* rock-salt ScS (Fm-3m, no. 225), +2.25% [110] uniaxial strain: PBEsol (remark: doubtful) λ$_e$-ph 0.809; vs observed: unstrained ScS (rocksalt, Fm-3m): electron–phonon coupling constant = 0.61 (ceramic, by McMillan's formula, specific heat with McMillan formula)
* Zr3HfN4 (Cmmm), on the lattice of Zr3TiN4: PBEsol λ$_e$-ph 0.636, electronic mean free path at T = 300 K 6.854 nm
* TaRhCoAl (P4mm, no. 99): PBEsol (remark: doubtful) λ$_e$-ph 0.557
* cubic Laves phase HfW$_2$: r2SCAN λ$_e$-ph 0.197, electronic mean free path at T = 300 K 17.54 nm
* MoV$_2$ (Fd-3m, no. 227), using the TaV$_2$ cell parameters: r2SCAN λ$_e$-ph 0.380, electronic mean free path at T = 300 K 7.246 nm
* Ta$_3$Al$_5$ (P4/mmm, no. 123): PBEsol (remark: doubtful) λ$_e$-ph 0.686
* B2 CoAl: PBEsol λ$_e$-ph 0.063, electronic mean free path at T = 300 K 64.00 nm
* B2 RuAl (Pm-3m), -0.8% uniaxial strain along [110]: PBEsol λ$_e$-ph 0.367, electronic mean free path at T = 300 K 8.867 nm
* antiperovskite Ti$_3$InC (Pm-3m, no. 221): PBEsol λ$_e$-ph 0.257, electronic mean free path at T = 300 K 4.178 nm
* L12 YAl3 (Pm-3m): r2SCAN λ$_e$-ph 0.253, electronic mean free path at T = 300 K 18.39 nm
* WNb (Pm-3m, no. 221): r2SCAN λ$_e$-ph 0.277, electronic mean free path at T = 300 K 15.61 nm
* Cu (Fm-3m): r2SCAN λ$_e$-ph 0.124, electronic mean free path at T = 300 K 40.06 nm; vs observed: electron–phonon coupling constant = 0.13 (tunnelling)
* D022 NbAl3 (I4/mmm), +2% uniaxial strain along [110]: PBEsol (remark: doubtful) λ$_e$-ph 0.075, electronic mean free path at T = 300 K 41.24 nm
* W$_2$PdB$_2$ (Immm, no. 71), using the W$_2$CoB$_2$ cell parameters: PBEsol λ$_e$-ph 0.307, electronic mean free path at T = 300 K 8.564 nm
* AuIn$_2$ (Fm-3m, no. 225): r2SCAN λ$_e$-ph 0.408, electronic mean free path at T = 300 K 15.22 nm
* bcc Ta: r2SCAN (remark: doubtful) λ$_e$-ph 1.023; vs observed: electron–phonon coupling constant = 0.69 (empirical, from tunnelling or Tc measurements)
* CsCl-type PdCa: r2SCAN λ$_e$-ph 0.137, electronic mean free path at T = 300 K 24.32 nm
* Pt$_2$Si (I4/mmm, no. 139), +1.5% [100] uniaxial strain: PBEsol λ$_e$-ph 0.273, electronic mean free path at T = 300 K 35.19 nm
* Nb, at 15 GPa: PBEsol (remark: doubtful) λ$_e$-ph 1.462, electronic mean free path at T = 300 K 3.099 nm; vs observed: Nb (bcc, Im-3m) at ambient pressure: electron–phonon coupling constant = 1.04 (tunnelling, proximity electron tunneling spectroscopy)
* BaZn (Pm-3m), on the lattice of BaCd: PBEsol λ$_e$-ph 0.573, electronic mean free path at T = 300 K 4.840 nm
* B2 RhAl (Pm-3m, no. 221), at 4.5 GPa: r2SCAN λ$_e$-ph 0.111, electronic mean free path at T = 300 K 63.77 nm
* CsCl-type YAu: r2SCAN λ$_e$-ph 0.569, electronic mean free path at T = 300 K 4.847 nm
* rock-salt ZrN (Fm-3m, no. 225): PBEsol (remark: doubtful) λ$_e$-ph 0.694; vs observed: electron–phonon coupling constant = 0.67
* B2 MgY (Pm-3m, no. 221): r2SCAN λ$_e$-ph 0.386, electronic mean free path at T = 300 K 4.069 nm